First-principles data

We ran r2SCAN+D3(BJ) on AuGaTe₂ in P1 and found that its length of lattice vector a is 4.339 Å, its unit-cell parameter b is 7.497 Å, its cell parameter along the c axis is 8.165 Å, its density is 7.362 g/cm3, its ⟨dNN⟩ is 2.575 Å and its average bond length from Ga to its 5 closest atoms is 2.704 Å.

When the point defect Si_Al in LaAlGe in P6₃/mmc (1 out of 12) is calculated with r2SCAN, the length of lattice vector a is 4.283 Å, the cell parameter along the c axis is 17.84 Å, the average distance from the dopant site to its 3 nearest neighbors is 2.476 Å and the per-atom volume change ΔV/V0 is -0.404 %.

When Cs₂ZnGe₃Se₈ in P2₁2₁2₁ is calculated with r2SCAN, the length of lattice vector a is 7.645 Å, the unit-cell parameter b is 13.101 Å and the cell parameter along the c axis is 17.803 Å. Experimentally, it has a = 7.576, b = 12.619, c = 17.654 Å (293 K, diffraction, on the paper's own axes).

When Hg₄CdSe₄Te in Imm2 is calculated with r2SCAN, the length of lattice vector a is 4.441 Å, the unit-cell parameter b is 4.446 Å, the cell parameter along the c axis is 31.11 Å, the density is 7.343 g/cm3, the ⟨dNN⟩ is 2.697 Å and the average bond length from Cd to its 4 closest atoms is 2.743 Å.

When Sc3Sn in P63/mmc is calculated with r2SCAN, the length of lattice vector a is 6.421 Å, the cell parameter along the c axis is 5.108 Å, the density is 4.618 g/cm3 and the ⟨dNN⟩ is 3.140 Å.

When Mg2V2O7 in P-1 (+3% biaxial strain in the (001) plane) is calculated with HSE06, the length of lattice vector a is 5.068 Å, the unit-cell parameter b is 5.590 Å, the cell parameter along the c axis is 10.44 Å, the density is 3.162 g/cm3, the ⟨dNN⟩ is 1.752 Å and the shortest O–neighbor distance in the first coordination shell is 1.623 Å. In the lab, Mg2V2O7 (triclinic, P-1) shows a = 4.93, b = 5.42, c = 10.679 Å (powder XRD, on the paper's own axes). In the lab, unstrained Mg2V2O7 (triclinic, P-1) shows a density of 3.26 g/cm³ (calculated from X-ray cell).

We ran PBEsol on GdSbO₄ in P2/c and found that its length of lattice vector a is 5.199 Å, its unit-cell parameter b is 5.541 Å, its cell parameter along the c axis is 5.372 Å, its density is 7.428 g/cm3, its ⟨dNN⟩ is 2.020 Å and its angle between the a and c axes of the conventional cell is 97.66 deg.

We ran r2SCAN on VCuAl in P4/nmm and found that its length of lattice vector a is 3.065 Å, its cell parameter along the c axis is 8.443 Å, its density is 5.922 g/cm3, its ⟨dNN⟩ is 2.506 Å and its average bond length from V to its 14 closest atoms is 2.757 Å.

We ran r2SCAN on A15 V₃Sn in Pm-3n and found that its length of lattice vector a is 5.026 Å. When it is measured, a = 4.958 Å (diffraction).

When Sr₂Hf₃S₈ in C2/m (4 GPa) is calculated with r2SCAN, the length of lattice vector a is 13.95 Å, the unit-cell parameter b is 7.385 Å, the cell parameter along the c axis is 6.385 Å, the density is 5.143 g/cm3, the ⟨dNN⟩ is 2.546 Å and the shortest S–neighbor distance in the first coordination shell is 2.461 Å.

We ran r2SCAN on Sc₂AgGa in Fm-3m and found that its length of lattice vector a is 6.771 Å, its density is 5.724 g/cm3 and its ⟨dNN⟩ is 2.932 Å.

We ran rVV10 on the point defect Ca_Li in LiO₈ in P-1 (1 out of 4) (remark: doubtful: a missing or small moment may come from starting with too little spin, or none) and found that its length of lattice vector a is 4.088 Å, its unit-cell parameter b is 4.996 Å, its cell parameter along the c axis is 4.992 Å, its average distance from the dopant site to its 6 nearest neighbors is 2.362 Å and its per-atom volume change ΔV/V0 is 6.216 %.

We ran r2SCAN on Ti₃Mo₂Al in P4/mmm (4 GPa) and found that its length of lattice vector a is 3.205 Å, its cell parameter along the c axis is 9.113 Å, its density is 6.429 g/cm3, its ⟨dNN⟩ is 2.688 Å, its shortest Al–neighbor distance in the first coordination shell is 2.783 Å and its maximum first-shell Al–neighbour separation r_max is 3.205 Å.

We ran PBE0 on RbH₂PO₄ in I-42d and found that its length of lattice vector a is 7.630 Å and its cell parameter along the c axis is 7.327 Å. In experiments on it, a = 7.622, c = 7.315 Å (tetragonal (paraelectric, phase III), 298 K).

When NaInSe₂ in R-3m is calculated with r2SCAN, the length of lattice vector a is 3.992 Å and the cell parameter along the c axis is 20.864 Å. Experiment gives NaInSe2 (R-3m) a = 3.972, c = 20.89 Å (powder, X-ray diffraction).

We ran r2SCAN on layered perovskite Sr₂TiO₄ (+1% (110) biaxial strain) and found that its length of lattice vector a is 3.902 Å, its cell parameter along the c axis is 12.74 Å, its density is 4.917 g/cm3, its ⟨dNN⟩ is 2.127 Å, its shortest Ti–neighbor distance in the first coordination shell is 1.951 Å and its maximum first-shell Ti–neighbour separation r_max is 2.002 Å. As measured, unstrained Sr2TiO4 (I4/mmm) has a density of 4.7 g/cm³. As measured, unstrained Sr2TiO4 (K2MgF4 type, I4/mmm) has a = 3.884, c = 12.6 Å.

We ran r2SCAN on Ge substituting for In (site 2 of 2) in Pd12AuIn3 in P4/mmm (1 in 6) and found that its length of lattice vector a is 4.021 Å, its cell parameter along the c axis is 15.56 Å, its average distance from the dopant site to its 12 nearest neighbors is 2.763 Å and its per-atom volume change ΔV/V0 is -0.856 %.

We ran r2SCAN+rVV10 on Sr₂Pb₄O₄BrCl₃ in P1 (-1% (001) biaxial strain) and found that its length of lattice vector a is 6.877 Å, its unit-cell parameter b is 6.944 Å, its cell parameter along the c axis is 7.842 Å, its density is 6.217 g/cm3, its ⟨dNN⟩ is 2.473 Å and its shortest Cl–neighbor distance in the first coordination shell is 2.859 Å.

We ran r2SCAN on the point defect In_V in A15 V₃Ge (1 out of 24) and found that its length of lattice vector a is 4.766 Å, its average distance from the dopant site to its 14 nearest neighbors is 2.856 Å and its per-atom volume change ΔV/V0 is 1.889 %.

We ran r2SCAN on InGaY₄Sb₆ in Cm and found that its length of lattice vector a is 15.53 Å, its unit-cell parameter b is 4.898 Å, its cell parameter along the c axis is 11.07 Å, its density is 5.014 g/cm3, its ⟨dNN⟩ is 2.876 Å and its angle between the a and c axes of the conventional cell is 90.32 deg.

We ran r2SCAN on Ta₂W₄Mo in R-3m and found that its length of lattice vector a is 4.507 Å, its cell parameter along the c axis is 19.53 Å, its density is 17.30 g/cm3 and its ⟨dNN⟩ is 2.730 Å.

When TaPt₂S₂Se₄ in P3m1 (-1% axial strain in the [11-20] direction) is calculated with r2SCAN+D3(BJ), the length of lattice vector a is 3.589 Å, the cell parameter along the c axis is 17.19 Å, the density is 8.288 g/cm3, the ⟨dNN⟩ is 2.482 Å, the shortest Pt–neighbor distance in the first coordination shell is 2.402 Å and the maximum first-shell Pt–neighbour separation r_max is 2.489 Å.

When monoclinic NiWO₄ (+1% (001) biaxial strain) is calculated with HSE06 (remark: not the ground state), the length of lattice vector a is 4.661 Å, the unit-cell parameter b is 5.729 Å, the cell parameter along the c axis is 4.868 Å, the density is 7.832 g/cm3, the ⟨dNN⟩ is 1.868 Å and the shortest W–neighbor distance in the first coordination shell is 1.791 Å. In the lab, NiWO4 (P2/c) shows a = 4.6, b = 5.666, c = 4.912 Å (powder X-ray diffraction, on the paper's own axes).

When C₆H₁₆Al₂Cl₄N₂ in P-1 is calculated with HSE06+D3, the length of lattice vector a is 6.750 Å, the unit-cell parameter b is 7.322 Å, the cell parameter along the c axis is 8.081 Å, the density is 1.510 g/cm3 and the ⟨dNN⟩ is 1.310 Å.